We ran r2SCAN meta-GGA on Y3InN (space group Pm-3m) and found that its density of states at the Fermi energy is 0.40 per eV per atom.
We ran DFT (PBEsol) on AlOCl (space group Pmmn) and found that its cell length a is 3.138 Å, its b lattice parameter is 3.640 Å and its lattice parameter c is 8.369 Å. Experiment gives it a = 3.61, b = 3.62, c = 7.67 Å (diffraction, on the paper's own axes).